Calculated properties

DFT-r2SCAN gives a random alloy of Cu3As0.625Sb0.375Se4 [I-42m] a formation energy of -0.21 eV per atom.
DFT-r2SCAN predicts that RhGeS [P2$_1$] has a formation energy of -0.59 eV per atom.
DFT (LDA) predicts that CoGaGe [F-43m] has a formation energy of -0.25 eV per atom.
PET-MAD-S 1.6+D3(BJ) (machine-learned potential) gives ordered Bi$_2$S$_{0.5}$Te$_{2.5}$ [Cm] a formation energy of -0.31 eV per atom.
DFT-r2SCAN predicts that FrPO$_2$N$_2$H$_4$ [P4$_3$2$_1$2] has a formation energy of -1.14 eV per atom.
In experiments on CoSe2 (Pa-3), the formation enthalpy is -92.5 kJ/mol (298.15 K, from cell measurements at 343 to 431 K, electrochemical cell). DFT-PBEsol predicts that trogtalite (CoSe$_2$) has a formation energy of -0.37 eV per atom.
Measurements on Ba3Si4 (P42/mnm) find a formation enthalpy of -354.9 kJ/mol (powder, Knudsen effusion vapour pressures). DFT-r2SCAN predicts that Ba$_3$Si$_4$ [P4$_2$/mnm] has a formation energy of -0.51 eV per atom.
DFT-r2SCAN gives YIr$_2$Al$_{10}$ [Cmcm] a formation energy of -0.62 eV per atom.
r²SCAN+U predicts that Sr2Pb2SmCu3O8 [P4/mmm] has a formation energy of -1.97 eV per atom.
SevenNet-0 (machine-learned potential) gives Pd9CdIn2 [P-3m1] a formation energy of -0.39 eV per atom.
DFT-r2SCAN gives YMn6Ge6 [P6/mmm] a formation energy of -0.28 eV per atom.
DFT-r2SCAN gives Ba4Ag [Pm-3m] a formation energy of -0.07 eV per atom.